DFT results

Gd<sub>3</sub>Au<sub>5</sub>O<sub>12</sub> in C2/c / HSE06 / computed band gap: 2.4 eV
interface between Pt (001) and NaTaO<sub>3</sub> (120) / r²SCAN+rVV10 (remark: this method failed a lab check: a work of adhesion's change between two substrates) / work of separation: 1.06 J/m² / work of adhesion (at most twice the metal's surface energy): 1.06 J/m² / contact angle: 125 degrees
2H-MoS2 in P63/mmc, Nb on Mo's site next to a vacancy of Mo / r²SCAN / transition level above valence band (0/-1): -0.11 eV / transition level above valence band (-1/-2): 0.44 eV
Ca<sub>2</sub>Pd<sub>4</sub>Sb<sub>3</sub>As in P-4m2 / r²SCAN / permittivity at 633 nm (ε1): -8.1 / permittivity at 633 nm (ε2): 8.3
Ca<sub>2</sub>Pd(PO<sub>4</sub>)<sub>2</sub> in C2/m, positive charge carriers (holes) / r²SCAN with spin–orbit coupling (remark: The holes are so heavy that they may hop rather than move in bands, which the calculation assumes) / highest power factor over relaxation time (300 K): 14 ×10¹⁰ W/(m K² s) / highest power factor over relaxation time (600 K): 16 ×10¹⁰ W/(m K² s) / highest power factor over relaxation time (900 K): 15 ×10¹⁰ W/(m K² s)
TiNb3V8 in P3m1 / r²SCAN / bulk modulus: 186 GPa
RuI<sub>2</sub>Cl<sub>2</sub> in Cmmm / r²SCAN+rVV10 / sizes of spin moments (with spin-orbit coupling, Ru): 0.60 μB / net spin moment (with spin-orbit coupling): 0.78 μB per formula unit
Cs<sub>2</sub>MnV<sub>2</sub>O<sub>6</sub>Br<sub>2</sub> in Cmm2 / r²SCAN+U / hole mass (along c): 7.9 m_e / hole mass (along a): 8.4 m_e
Sc<sub>3</sub>Co<sub>2</sub>In<sub>3</sub> in P-62m / r²SCAN / formation energy: -0.4 eV/atom
P2<sub>1</sub>/m Bi<sub>2</sub>In<sub>4</sub>S<sub>9</sub> (001) covered by P4/nmm SnO (001) / r²SCAN+rVV10 / work of separation: 0.411 J/m² / shortest distance across: 3.03 Å / interface dipole: -0.952 eV
MnFe<sub>2</sub>Ir in I4/mmm / r²SCAN / sizes of spin moments (with spin-orbit coupling, Mn): 3.55 μB / sizes of spin moments (with spin-orbit coupling, Fe): 2.94 μB / sizes of spin moments (with spin-orbit coupling, Ir): 0.33 μB / net spin moment (with spin-orbit coupling): 2.40 μB per formula unit
Y<sub>3</sub>Re on HfO<sub>2</sub> / r²SCAN (remark: a learned potential made the glass) / work function of the parted electrode: 3.014 eV
monoclinic hafnium oxide, scandium-tin pair (ScHf–SnHf) / PBE0 / transition level above valence band (+2/0): 0.57 eV / transition level above valence band (0/-1): 0.93 eV / transition level above valence band (-1/-3): 5.08 eV
LaMoO<sub>4</sub>Br in Pc / HSE06 / computed least direct gap: 3.11 eV / computed band gap with spin-orbit coupling: 3.03 eV
SrThF<sub>6</sub> in Fm-3m / r²SCAN+D3(BJ) / volume: 25 Å³/atom
Sr<sub>2</sub>IrSiSe<sub>6</sub> in P2<sub>1</sub> / r²SCAN / density: 5.55 g/cm³ / energy above competing phases: 57 meV/atom / cohesive energy: 4.25 eV/atom
Li<sub>8</sub>N<sub>2</sub>Te in I4<sub>1</sub>md, native lithium interstitial (Li<sub>i</sub>) / r²SCAN with HSE06 band edges / unpaired electrons (charge +1): 0.00 / unpaired electrons (charge 0): 1
Sr2CaPdPt6B2 in R-3m / r²SCAN / unscreened plasma energy of free electrons: 2.86 eV / least unscreened plasma energy over polarisations: 2.41 eV / lowest plasmon: 21.18 eV / plasmonic quality −ε1/ε2 at 633 nm: 0.46 / sunlight absorbed by an opaque piece: 41 % / daylight through a 10 nm film: 33 %
KTl<sub>2</sub>PuCl<sub>6</sub> in P2<sub>1</sub>/c / r²SCAN+U / formation energy: -1.9 eV/atom
lithium peroxide in P4<sub>2</sub>/mnm, +1.6% uniaxial deformation along [100], cell otherwise fixed / r²SCAN / computed band gap: 3.8 eV; vs expt.: unstrained LiO (P63/mmc): optical gap = 3.0 eV (powder, 295 K, UV/Vis diffuse reflectance)
Hf4C2Sb in Cmcm / r²SCAN / unscreened plasma energy of free electrons: 3.00 eV / least unscreened plasma energy over polarisations: 2.29 eV / lowest plasmon: 19.24 eV / sunlight absorbed by an opaque piece: 50 % / daylight through a 10 nm film: 35 % / width of hyperbolic range: 0.00 eV
tetragonal lanthanum oxyfluoride in P4/nmm, native lanthanum interstitial (La<sub>i</sub>), under the most favorable growth conditions for the defect / r²SCAN with HSE06 band edges (remark: further charges may be stable) / formation energy with Fermi level at valence band top (charge +3): -7.69 eV / formation energy with Fermi level at valence band top (charge +2): -4.18 eV
Rb3BiPa2O9 in P-3m1 / HSE06 / computed band gap: 3.1 eV
Li2TlPBr6 in R-3 / LDA / volume: 27 Å³/atom
C<sub>4</sub>N<sub>5</sub>S<sub>3</sub>Cl<sub>3</sub> in P2<sub>1</sub>/m / r²SCAN+rVV10 / distance to the next valence band: 0.38 eV
Ca<sub>4</sub>Au<sub>10</sub>In<sub>3</sub> in Cmce / r²SCAN / shear modulus: 28.3 GPa / Young's modulus: 76.3 GPa / Poisson ratio: 0.35 / density: 11.5 g/cm³ / hydrostatic bulk modulus: 82.1 GPa / universal anisotropy index: 0.06
yttrium orthoaluminate perovskite / r²SCAN / static dielectric constant: 17; vs expt.: static permittivity = 16 (298 K)
Sc<sub>2</sub>GeS<sub>4</sub> in Ima2 / G0W0 from r²SCAN (with r²SCAN's spin-orbit coupling added) / computed least direct gap by G0W0 with spin-orbit coupling: 2.66 eV / computed excess of the least direct gap over the band gap by G0W0 with spin-orbit coupling: 0.56 eV
Ta2NbRu in P4/mmm / r²SCAN / resistivity times mean free path along worst axis: 17.7 ×10⁻¹⁶ Ω m²
NbW<sub>2</sub>Se<sub>4</sub>S<sub>2</sub> in R3m / r²SCAN+rVV10 / computed band gap with spin-orbit coupling: 0.00 eV
LaNiAs<sub>2</sub> in P4/nmm, (100) face, film 5.9 angstroms in thickness / PBEsol+DMFT / largest lasting moment of a d shell in the paramagnet: 0.117 μB / largest instantaneous moment of a d shell: 1.018 μB / mass enhancement of the quasiparticles: 1.212
Ca<sub>4</sub>AgAuO<sub>6</sub> in C2/m, superlattice with a 1 + 1 repeat / SevenNet-l3i5 (machine-learned potential) / bulk modulus: 80 GPa